HSE run on K2LiAlH3F3 (space group #166) finished: computed energy gap = 4.75 eV
r²SCAN run on ZrIrH6 (space group #216) finished: computed energy gap = 0.00 eV
HSE06@PBE run on LaYAl2O6 (space group I-42m), -0.8% uniaxial strain along [100] finished: computed energy gap = 5.41 eV
GGA-PBE run on SiP2O7 (space group I-4) finished: computed energy gap = 5.21 eV
HSE run on KTlS2 (space group #140) finished: computed energy gap = 2.42 eV
GGA-PBE run on WSMoO9 (space group #10) finished: computed energy gap = 0.00 eV
HSE run on HgTl2SiPo4 (space group I-42m) finished: computed energy gap = 0.29 eV
HSE run on LiMgVO4 (space group #74) finished: computed energy gap = 4.91 eV; vs experimental value: LiMgVO4 (Cmcm): band gap = 3.43 eV (powder, UV-Vis diffuse reflectance)
HSE run on NaYO2 (space group #12) finished: computed energy gap = 5.96 eV
r2SCAN+rVV10 run on LiB2C2 (space group #164) finished: computed energy gap = 0.00 eV
DD-r2SCANH with spin-orbit coupling run on orthorhombic HgO finished: computed energy gap = 2.86 eV; vs experimental value: band gap = 1.9 eV (montroydite)
HSE06+D3 run on Sc3AsSe2I2 (space group #71) finished: computed energy gap = 0.92 eV
HSE run on Li2CN2 (space group #139) finished: computed energy gap = 4.92 eV
DFT-LDA run on rock-salt HfC (space group #225), +3% [001]/[110] shear strain finished: computed energy gap = 0.00 eV
HSE run on HfI3 (space group #12) finished: computed energy gap = 1.01 eV
PBE+D3 run on TiAs2S2 (space group #166) finished: computed energy gap = 0.00 eV
r²SCAN run on La3As2Te (space group P-3m1) finished: computed energy gap = 0.00 eV
PW91 run on ordered TiSe1.5S0.5, 2D sheet finished: computed energy gap = 0.51 eV
DFT-LDA run on defect chalcopyrite CdIn2Se4 finished: computed energy gap = 0.71 eV; vs experimental value: band gap = 1.3 eV (β, indirect, absorption edge)
HSEsol run on Ga2PN (space group #115) finished: computed energy gap = 0.26 eV
r²SCAN run on InAlAsSb (space group #25) finished: computed energy gap = 0.41 eV
DFT-LDA run on Pb2ZrHfO6 (space group Fm-3m) finished: computed energy gap = 2.24 eV
HSE run on LiTaN2 (space group R-3m) finished: computed energy gap = 2.13 eV
HSEsol run on rock-salt PbS finished: computed energy gap = 0.64 eV; vs experimental value: band gap = 0.41 eV (powder, diffuse reflectance)
HSE06@PBE run on RbF (space group Fm-3m), on the lattice of CsF finished: computed energy gap = 7.13 eV; vs experimental value: unstrained RbF (Fm-3m): band gap = 10.0 eV (approximate value)
optB88-vdW run on BeGeAs2 (space group #160), (11-20) facet, slab thickness = 9.7 Å finished: computed energy gap = 0.22 eV
r2SCAN+rVV10 run on Ba2NCl (space group R-3m) finished: computed energy gap = 1.17 eV
MS2 run on Li3Sb (space group #225) finished: computed energy gap = 0.92 eV; vs experimental value: band gap = 1.25 eV (β)
r2SCAN+rVV10 run on Tc3O8F5 (space group #2) finished: computed energy gap = 2.48 eV
DD-r2SCANH run on KSiBO4 (space group #82) finished: computed energy gap = 9.59 eV
HSE run on CsAs4O6F (space group C2/m) finished: computed energy gap = 4.43 eV
DD-RSH-CAM with spin-orbit coupling run on CuHgPS4 (space group I-4) finished: computed energy gap = 2.90 eV